| Formula | Space group | Case | Method | Remark | Result | observed |
|---|---|---|---|---|---|---|
| orthorhombic CsErZnSe<sub>3</sub> | Cmcm | - | vdW-DF3-opt2 | - | E$_{form}$ -1.44 eV/atom | - |
| Sr5Al6O14 | Cmc21 | - | DFT (r2SCAN) | - | net magnetic moment μ 0.00 μ_B/atom | - |
| monoclinic Lu$_{15}$O$_{24}$Sc | C2, no. 5 | - | DFT (r2SCAN) | - | largest linear electro-optic coefficient 0.27 pm/V; (n³r)_max 2.11 pm/V; maximum electro-optic figure of merit n³r/ε (ε along the field) 0.16 pm/V | - |
| orthorhombic PSTb | Pnma, no. 62 | for T = 600 K | DFT (r2SCAN) | - | median group velocity of heat-carrying phonons along the direction of highest thermal conductivity 1.9 km/s; κ-weighted median phonon lifetime for transport along the most conductive direction 5.7 ps | - |
| AlB2-type titanium diboride | - | (10$\bar{1}$0)-plane biaxial strain: +2.4%, cell clamped out of plane | HSEsol | - | calculated E$_{gap}$ 0.00 eV | unstrained TiB2 (P6/mmm): band gap = 0 eV (a metal, no gap) |
| SbSiTe2Y4 | P2/m | - | r2SCAN+rVV10 | - | elastic constant C$_{11}$ 119 GPa; elastic constant C$_{12}$ 34.2 GPa; elastic constant C$_{13}$ 45.0 GPa; elastic constant C$_{22}$ 122 GPa; elastic constant C$_{23}$ 46.0 GPa; elastic constant C$_{33}$ 104 GPa | - |
| rhombohedral ordered Mg$_{0.5}$Zn$_{0.5}$Te$_{0.5}$Se$_{0.5}$ | R3m, no. 160 | n-type conduction | HSE06 + SOC | - | peak thermoelectric power factor per relaxation time at 300 K for a thermopower magnitude of 100 μV/K or more 1.6 ×10¹⁰ W/(m K² s); peak thermoelectric power factor per relaxation time at 600 K for a thermopower magnitude of 100 μV/K or more 4.5 ×10¹⁰ W/(m K² s) | - |
| γ-lithium iodate | - | - | DFT (r2SCAN) | - | n-type DOS effective mass 1.5 m0; conduction-band effective DOS at 300 K 4.4e+19 cm^-3; energy separation between the two lowest conduction bands 0.08 eV; hole effective mass 4.7 m0; hole density-of-states effective mass 8.2 m0; effective density of states for holes at T = 300 K 5.9e+20 cm^-3 | - |
| trigonal Ga$_3$O$_{14}$Pb$_3$SbSi$_2$ | P321, no. 150 | - | DFT (r2SCAN) | - | distance between the nearest silicon and oxygen atoms 1.60 Å; distance between the nearest gallium and oxygen atoms 1.84 Å; distance between the nearest antimony and oxygen atoms 1.98 Å; distance between the nearest lead and oxygen atoms 2.50 Å | - |
| monoclinic ordered Sc$_{0.25}$Ga$_{0.75}$N | Cm, no. 8 | (11$\bar{1}$) facet | DFT (r2SCAN) | - | specific surface energy 1.61 J/m² | - |
| In2GaAlTe4 | C2 | - | r2SCAN+rVV10 and r2SCAN | - | average electronic dielectric constant 14.93 | - |
| monoclinic CrO$_{12}$P$_4$ | P2$_1$, no. 4 | - | r2SCAN+U shifted to the HSE06 gap | - | calculated E$_{onset}$ − E$_g$ 0.01 eV; photon energy hν at the 10 per micron onset of direct absorption 1.73 eV; ideal PCE at 0.5 μm absorber thickness (direct transitions only) 24.2 % | - |
| monoclinic CrMgN$_8$Sc$_3$Zr$_3$ | P2/m, no. 10 | - | r2SCAN, for the best-conducting or the mean polarisation | - | lowest plasmon energy (best-conducting or mean polarization) 1.69 eV | - |
| tetragonal PtRh | I4$_1$/amd, no. 141 | - | DFT (r2SCAN) | - | optical reflectivity R at 450 nm 77 %; optical reflectivity R at 550 nm 80 %; optical reflectivity R at 633 nm 81 %; optical reflectivity R at 650 nm 81 % | - |
| tetragonal FMnPSr | P4/nmm, no. 129 | - | DFT (r2SCAN) | - | calculated E$_{gap}$ 1.00 eV | - |
| orthorhombic Ca$_3$In$_2$Zn$_9$ | Immm, no. 71 | - | DFT (r2SCAN) | - | elastic constant C$_{44}$ 38.5 GPa; elastic constant C$_{55}$ 26.7 GPa; elastic constant C$_{66}$ 40.3 GPa | - |
| tetragonal B$_2$GaRu$_5$Zr$_2$ | P4/mbm, no. 127 | - | DFT (r2SCAN) | - | DOS at E$_F$ 0.58 per eV per atom | - |
| Ti$_3$Al(0001) (P6$_3$/mmc)/BaZrN$_2$(001) (P4/nmm) | - | - | r2SCAN+rVV10 | - | smallest cross-interface atomic separation 1.94 Å; interface dipole Δ 3.51 eV | - |
| triclinic Ag$_6$F$_3$S$_2$ | P$\bar{1}$, no. 2 | - | DFT (r2SCAN) | metallic, and in good metals electrons carry most of the heat | Pugh's ratio B/G 5.79; longitudinal elastic wave velocity (v$_l$) 3.12 km/s; transverse elastic wave velocity v$_t$ 1.17 km/s; average elastic wave velocity v$_m$ 1.33 km/s; Debye temperature T$_D$ 153 K; minimal lattice thermal conductivity (k$_{min}$) 0.46 W m-1 K-1 | - |
| Ta6Fe7 | R-3m | - | DFT (r2SCAN) | - | DOS at E$_F$ 0.78 per eV per atom | - |
| monoclinic As$_3$SbSe$_6$ | P2$_1$/m, no. 11 | H interstitial defect | DD-RSH-CAM | - | transition level ε(+/-) measured from the VBM 0.72 eV; transition level ε(+/-) measured down from the CBM 0.15 eV | - |
| tetragonal FH$_4$InNa$_2$O$_4$ | P4/nmm, no. 129 | - | evGW0@PBEsol | - | calculated minimum vertical band gap 6.604 eV | - |
| tetragonal ordered CaMgGe$_{0.5}$Si$_{0.5}$ | P4mm, no. 99 | for T = 300 K | DFT (r2SCAN) | - | phonon thermal conductivity 4.6 W m-1 K-1; phonon thermal conductivity of the isotopically pure crystal 4.8 W m-1 K-1; lattice thermal conductivity κ$_L$ for 100 nm grains 3.4 W m-1 K-1; thermal diffusivity due to phonons 2.8 mm²/s; volumetric heat capacity at constant volume 1.64 MJ/(m³ K); heat-capacity-weighted anharmonic phonon linewidth as a percentage of frequency 1.2 | - |
| CuSiF6·4H2O | P21/c | - | r2SCAN+rVV10 | - | Pugh's ratio B/G 1.75; longitudinal elastic wave velocity (v$_l$) 4.63 km/s; transverse elastic wave velocity v$_t$ 2.64 km/s; average elastic wave velocity v$_m$ 2.93 km/s; Debye temperature T$_D$ 429 K; minimal lattice thermal conductivity (k$_{min}$) 1.3 W m-1 K-1 | - |
| orthorhombic AuRu$_5$Y$_6$ | Immm, no. 71 | - | DFT (r2SCAN) | - | bulk modulus K 115 GPa | - |
| monoclinic LaMnN$_3$ | C2/m, no. 12 | - | DFT (r2SCAN) | - | maximum integrated spin magnetization within an atomic sphere 2.63 μB | - |
| tetragonal MgO$_2$V | I4$_1$/amd, no. 141 | - | r2SCANh | - | calculated E$_{gap}$ 2.71 eV | - |
| monoclinic La$_2$MgNiO$_5$ | P2$_1$/m, no. 11 | - | r2SCAN+U | - | D$_{calc}$ 6.04 g/cm^3 | - |
| Ni5ZnGa4 | P4/mmm | - | DFT (r2SCAN) | - | bare Drude plasma energy 6.65 eV; smallest principal Drude plasma energy ħω_p 6.23 eV; lowest plasmon energy 15.53 eV; Q$_{LSP}$ (−ε′/ε″) at 633 nm 0.17; solar absorptance at zero transmittance 38 %; T$_{vis}$ of a 10 nm film 40 % | - |
| AlB2-type MgB2 | P6/mmm | - | vdW-DF-cx | - | atomic volume 9.6 Å³/atom | volume = 9.68 Å³/atom (diffraction) |
| monoclinic LaMg$_{11}$Zn | C2/m, no. 12 | - | DFT (r2SCAN) | - | elastic constant C$_{11}$ 77.3 GPa; elastic constant C$_{12}$ 22.0 GPa; elastic constant C$_{13}$ 23.3 GPa; elastic constant C$_{22}$ 81.5 GPa; elastic constant C$_{23}$ 26.4 GPa; elastic constant C$_{33}$ 79.8 GPa | - |
| orthorhombic GeMg$_6$Pb$_2$ | Immm, no. 71 | - | DFT (r2SCAN) | - | distance between the nearest magnesium and germanium atoms 2.78 Å; distance between the nearest magnesium and lead atoms 2.92 Å | - |